Calculations on Ta2Nb2VN5 (P-6m2) (-1.5% biaxial strain in the (0001) plane) with r2SCAN meta-GGA yield a volume of 10.2 Å³ per atom. Calculations on rhombohedral PaNi3O6 (R3) with r2SCAN+U yield a VB1–VB2 splitting in the spin channel of the VBM of 0.29 eV. With r2SCAN+rVV10, we obtain for AlAsS4 (P-42c) an electron effective mass m* of 1.30 m₀. Calculations on free carriers (electrons) in orthorhombic pentacalcium trialuminate (Cmc21) with HSE06 with spin–orbit coupling yield a highest power factor normalised by the relaxation time at room temperature of 2.7 ×10¹⁰ W/(m K² s), a highest power factor normalised by the relaxation time at 600 K of 7.6 ×10¹⁰ W/(m K² s) and a highest power factor normalised by the relaxation time at 900 K of 14 ×10¹⁰ W/(m K² s). Calculations on cubic Pt6Mn2B (Fm-3m) with r2SCAN meta-GGA (remark: metallic, and in good metals electrons carry most of the heat) yield a Pugh's ratio B/G of 3.76, a longitudinal wave speed cL of 4.24 km s⁻¹, a transverse speed of sound of 1.88 km s⁻¹, a Debye-averaged speed of sound of 2.12 km s⁻¹, a θD of 259 K and a lower limit of lattice thermal conductivity of 0.75 W/m·K. Calculations on monoclinic Bi3SbSe2Te4 (Pm) with MACE-MPA-0+D3(BJ) (machine-learned potential) yield an enthalpy of formation of -0.30 eV/atom. Calculations on free carriers (electrons) in hexagonal Ir3LuB2 (P6/mmm) with r2SCAN with spin–orbit coupling (remark: The undoped crystal's own electrons and holes change the coefficient by 10 μV/K or more up to 10²¹ per cm³ at 300 K, up to 10²¹ at 600 K and up to 10²¹ at 900 K, and the second set's often at heavier doping and lower temperature too. Those values hang on the overlap, and on giving electrons and holes the same relaxation time. r2SCAN can close a real gap) yield a Seebeck coefficient at 900 K and a carrier concentration of 1e+18 cm⁻³ of -29 μV/K, a Seebeck coefficient at 900 K and a carrier concentration of 1e+19 cm⁻³ of -29 μV/K, a Seebeck coefficient at 900 K and a carrier concentration of 1e+20 cm⁻³ of -29 μV/K and a Seebeck coefficient at 900 K and a carrier concentration of 1e+21 cm⁻³ of -29 μV/K. With r2SCAN meta-GGA, we obtain for orthorhombic Au2Ag2Ba7 (Imm2) a barium 5d density of states at the Fermi energy per eV per barium atom of 0.95, a silver 4d density of states at the Fermi energy per eV per silver atom of 0.022 and a gold 5d density of states at the Fermi energy per eV per gold atom of 0.033. Calculations on triclinic C17H16ClNO2 (P-1) with r2SCAN+rVV10 yield a Cl quadrupolar coupling constant CQ (absolute value) of 69.0 MHz and a maximum chlorine nuclear quadrupole resonance (NQR) frequency of 34.6 MHz. Calculations on rhombohedral NiCoFe5 (R3m) (+4.5% biaxial (10-10) strain at constant perpendicular cell length) with r2SCAN meta-GGA yield a magnetic moment per atom of 2.28 μB per atom. Calculations on rhombohedral Ga3ZnNi3 (R-3m) with r2SCAN meta-GGA yield a volume-normalized absorption cross section of a small nanosphere in water (400–700 nm) of 26 μm²/μm³ and a volume-normalized absorption cross section of a small nanosphere in water (700–1350 nm) of 6.3 μm²/μm³. Calculations on trigonal ZrHgHSCl (P3m1) with r2SCAN+rVV10 yield a bulk elastic modulus of 36 GPa. Calculations on orthorhombic VCa2O4Cl (Pbcm) with r2SCAN meta-GGA yield a G-modulus of 36.9 GPa, a Young's modulus of 92.9 GPa, a negative ratio of transverse to axial strain of 0.26, a calculated density of 3.09 g/cc, a bulk modulus B of 62.8 GPa and an elastic anisotropy index Aᵁ of 0.45. Experiment gives it a density of 3.07 g/cm³ (spodiosite type, orthorhombic, X-ray). With r2SCAN+rVV10, we obtain for rhombohedral Ca3GeBr8 (R-3m) a density-of-states mass of conduction electrons of 0.78 m₀, a 300 K effective density of conduction-band states NC of 1.7e+19 cm⁻³, a spacing of the two lowest CBs of 0.78 eV, a hole effective mass mp* of 1.8 m₀, a density of states effective mass of holes of 6.6 m₀ and an effective density of states in the valence band at room temperature of 4.3e+20 cm⁻³. Calculations on MgNdCo2P2 (P-3m1) with DFT (PBEsol) yield an enthalpy of formation of -0.83 eV/atom. With r2SCAN meta-GGA, we obtain for Sm2O3 (P-3m1) a G-modulus of 50.6 GPa, a Young's modulus of 136 GPa, a negative ratio of transverse to axial strain of 0.34, a calculated density of 7.89 g/cc, a bulk modulus B of 138 GPa and an elastic anisotropy index Aᵁ of 3.6. As measured, Sm2O3 (C2/m) has a shear modulus of 54.8 GPa (polycrystal, room-temperature moduli extrapolated linearly to zero porosity) and a bulk modulus of 125 GPa (polycrystal, fit of published Young's and shear moduli to zero porosity and 0 degC). As measured, Sm2O3 (phase not stated) has a Young's modulus of 183 GPa (293 K), a Poisson's ratio of 0.32 (293 K) and a density of 7.4 g/cm³ (specific gravity). With DFT-LDA, we obtain for L21 InAu2Y a lowest Γ-point phonon frequency excluding acoustic modes (imaginary reported as negative) of 72.73 cm⁻¹. Calculations on monoclinic SnNpRbTe3 (P21/m) with r2SCAN+rVV10 yield an effective density of states in the valence band at room temperature of 1.1e+20 cm⁻³, a VB1–VB2 splitting in the spin channel of the VBM of 0.00 eV and an energy distance to the opposite-spin VBM of 0.56 eV. With r2SCAN+rVV10, we obtain for CdFeCl14 (P1) a Cd 4d orbital occupancy per atom of 10, a band center ε_4d − E_VBM of occupied Cd states of -6.90 eV, a Fe 3d orbital occupancy per atom of 6.0, a band center ε_3d − E_VBM of occupied Fe states of -3.76 eV, a Cl 3p orbital occupancy per atom of 5.1 and a band center ε_3p − E_VBM of occupied Cl states of -2.08 eV. With r2SCAN meta-GGA, we obtain for rhombohedral CuNi2CoSc4 (R-3m) (remark: metallic, and in good metals electrons carry most of the heat) a Pugh's ratio B/G of 1.92, a longitudinal wave speed cL of 5.69 km s⁻¹, a transverse speed of sound of 3.15 km s⁻¹, a Debye-averaged speed of sound of 3.51 km s⁻¹, a θD of 415 K and a lower limit of lattice thermal conductivity of 1.1 W/m·K. Calculations on the (1 0 0) face of tetragonal gadolinium ditelluride (P4/nmm) (8.8 Å slab) with HISS yield a magnetic moment per atom of 2.33 μB per atom. Calculations on the Ta(111)/1L-Bi2Se3 junction with r2SCAN+rVV10 (remark: the sheet didn't stay whole) yield a work of separation without relaxation of 5.90 J m-2, a monolayer–substrate separation of 0.878 Å, a contact work function of 3.92 eV and a vacuum level shift on adding the 2D layer of 1.26 eV. Calculations on BS (Fmm2) (on the lattice of BSe) with r2SCAN+rVV10 yield a calculated band gap of 1.83 eV. In the lab, BS (rhombohedral (r-BS), R-3m) shows an optical gap of 3.1 eV (powder, absorption onset at 400 nm, p-type, UV-vis absorption). Calculations on monoclinic In2Zn2S5 (Cm) (spin polarization neglected) with r2SCAN+rVV10 yield a calculated density of 4.53 g/cc and an E_coh of 3.52 eV/atom.